{"formula": "Y2MgTiN", "sg": "P4/mmm", "xc": "DFT-r2SCAN", "N quadrupolar coupling constant CQ (absolute value) [MHz]": 1.70, "maximum nitrogen nuclear quadrupole resonance (NQR) frequency [MHz]": 1.28}
{"formula": "SrNbVO6", "sg": "P3", "xc": "r²SCAN+SOC", "valence-band spin splitting Δv [meV]": 0.00, "CB spin splitting [meV]": 0.00}
{"formula": "Sb4Te3", "sg": "R-3m", "xc": "r²SCAN+rVV10", "axial strain εa (%) at a volume strain of 1%": 0.14, "axial strain εc (%) at a volume strain of 1%": 0.71}
{"formula": "MnNiAl2", "sg": "Pmma", "expt.": "Ni0.5Mn0.5Al (alloy, Pm-3m): saturation moment per atom 0.385 μB (4 K, vibrating sample magnetometry)", "xc": "DFT-r2SCAN", "remark": "the magnetic order is undecided", "maximum local magnetic moment [Bohr magnetons]": 3.14, "saturation magnetisation μ_0M_s [T]": 0.00, "unsigned degree of spin polarisation at EF [%]": 0.00, "lowest energy among non-FM spin configurations, referenced to FM [meV per magnetic atom]": -3}
{"formula": "Y2Co2Ga", "sg": "Cmmm", "xc": "DFT-r2SCAN", "Y 4d electron count per atom (filled states)": 2.1, "band center ε_4d − EF of occupied Y states [eV]": -2.06, "Co 3d electron count per atom (filled states)": 7.8, "band center ε_3d − EF of occupied Co states [eV]": -2.21, "Ga 4s electron count per atom (filled states)": 1.3, "band center ε_4s − EF of occupied Ga states [eV]": -6.19}
{"formula": "tin(II) oxide carbodiimide", "sg": "Pccn", "case": "n-type carriers", "xc": "HSE06+SOC", "Seebeck coefficient (1e+18 cm⁻³ doping, 900 K) [μV/K]": -634, "Seebeck coefficient (1e+19 cm⁻³ doping, 900 K) [μV/K]": -436, "Seebeck coefficient (1e+20 cm⁻³ doping, 900 K) [μV/K]": -248, "Seebeck coefficient (1e+21 cm⁻³ doping, 900 K) [μV/K]": -105}
{"formula": "PtSeS", "sg": "C2/m", "case": "600 K", "xc": "r²SCAN+rVV10", "κ_lat [W/mK]": 26, "lattice thermal conductivity κl in the absence of isotopic disorder [W/mK]": 27, "lattice thermal conductivity at a grain size of 100 nm [W/mK]": 13, "phonon thermal diffusivity [mm²/s]": 14, "isochoric heat capacity Cv [MJ/(m³ K)]": 1.89, "heat-capacity-weighted anharmonic phonon linewidth as a percentage of frequency": 0.74}
{"formula": "LiTi2O4", "sg": "C2/m", "xc": "DFT-r2SCAN", "magnetization M [μ_B/atom]": 0.00}
{"formula": "Cs3Li2PuBr9", "sg": "P-3m1", "xc": "r²SCAN+U", "maximum spin moment within an atomic sphere [Bohr magnetons]": 4.04}
{"formula": "BaZn2Ga", "sg": "R-3m", "xc": "DFT-r2SCAN", "ε′(633 nm)": -3.2, "ε2 at 633 nm": 13}
{"formula": "potassium hexaboride", "sg": "Pm-3m", "xc": "DFT-r2SCAN", "D(EF) [per eV per atom]": 0.17}
{"formula": "ScZrNO2", "sg": "I2_12_12_1", "case": "at 8 GPa", "xc": "DFT-PBEsol", "calculated band gap [eV]": 2.07}
{"formula": "SrAg6Al4", "sg": "P-6m2", "xc": "DFT-r2SCAN", "single-crystal elastic constant C11 [GPa]": 119, "single-crystal elastic constant C12 [GPa]": 78.1, "single-crystal elastic constant C13 [GPa]": 49.9, "single-crystal elastic constant C33 [GPa]": 129, "single-crystal elastic constant C44 [GPa]": 28.2}
{"formula": "Cu2MgSiSeS3", "sg": "Cm", "xc": "DFT-r2SCAN", "single-crystal elastic constant C44 [GPa]": 42.7, "single-crystal elastic constant C55 [GPa]": 41.2, "single-crystal elastic constant C66 [GPa]": 19.6, "single-crystal elastic constant C15 [GPa]": -0.4, "single-crystal elastic constant C25 [GPa]": -0.5, "single-crystal elastic constant C35 [GPa]": 0.0}
{"formula": "P63/mmc MgMoN2(0001) on Pbam Ca2SnO4(010)", "xc": "r²SCAN+rVV10 with HSE06 band edges", "valence band offset Ev(MgMoN2) − Ev(Ca2SnO4) [eV]": 3.74, "conduction band offset Ec(MgMoN2) − Ec(Ca2SnO4) [eV]": 0.54}
{"formula": "Am2Ta2O7", "sg": "Fd-3m", "xc": "DFT-r2SCAN", "plasma energy [eV]": 0.91, "vF,rms [×10⁵ m/s]": 0.95, "λ × ρ0 [×10⁻¹⁶ Ω m²]": 65.2, "spin polarization of the current [%]": 99}
{"formula": "Sr4AlRuO8", "sg": "Cmmm", "case": "600 K", "xc": "DFT-r2SCAN", "κ_lat [W/mK]": 3.5, "lattice thermal conductivity κl in the absence of isotopic disorder [W/mK]": 3.5, "lattice thermal conductivity at a grain size of 100 nm [W/mK]": 2.9, "phonon thermal diffusivity [mm²/s]": 1.2, "isochoric heat capacity Cv [MJ/(m³ K)]": 2.95, "heat-capacity-weighted anharmonic phonon linewidth as a percentage of frequency": 4.6}
{"formula": "VPtGe", "sg": "P21/m", "xc": "DFT-r2SCAN", "single-crystal elastic constant C44 [GPa]": 103, "single-crystal elastic constant C55 [GPa]": 82.3, "single-crystal elastic constant C66 [GPa]": 84.0, "single-crystal elastic constant C15 [GPa]": -6.6, "single-crystal elastic constant C25 [GPa]": 1.1, "single-crystal elastic constant C35 [GPa]": -19.6}
{"formula": "Ruddlesden-Popper SrLa2Al2O7", "sg": "I4/mmm", "xc": "DFT-r2SCAN", "volume per atom [A^3/atom]": 12.1}
{"formula": "Ta2CoB3", "sg": "P6/mmm", "xc": "DFT-r2SCAN", "strain ε of the best symmetry-retaining coincidence lattice with ZnO(0001) [%]": 1.6, "minimum matching area on ZnO(0001) within 2% lattice mismatch [Å²]": 36, "lattice mismatch strain with ZnO(0001) for the best simple match that retains symmetry [%]": 1.6, "misfit strain for the best simple lattice match to ZnO(0001) [%]": 1.6}
{"formula": "ordered Zr0.5Ti0.5Mn2", "sg": "F-43m", "xc": "DFT-r2SCAN", "remark": "doubtful", "magnetization M [μ_B/atom]": 0.76}
{"formula": "Nb6C2ON3", "sg": "Cm", "case": "under biaxial strain of +2.4% in the (001) plane", "xc": "DFT (LDA)", "calculated band gap [eV]": 0.00}
{"formula": "TiAuZnSn", "sg": "Pmmm", "xc": "r²SCAN+SOC", "N(E) within ~0.2 eV of EF [states/eV per atom]": 0.457, "Fermi-surface average of vF [10⁵ m/s]": 4.728}
{"formula": "MgPdAl", "sg": "Imma", "xc": "G0W0 from r²SCAN", "G0W0 quasiparticle lifetime of electrons 2 eV above the Fermi level [fs]": 10.9, "mean free path for inelastic scattering of 2 eV electrons at the G0W0 level [nm]": 6.6, "mean free path for inelastic scattering of 5 eV electrons at the G0W0 level [nm]": 2.6, "G0W0 quasiparticle lifetime of holes 2 eV below the Fermi level [fs]": 11.2, "inelastic scattering length of holes at 2 eV in the G0W0 approximation [nm]": 4.5}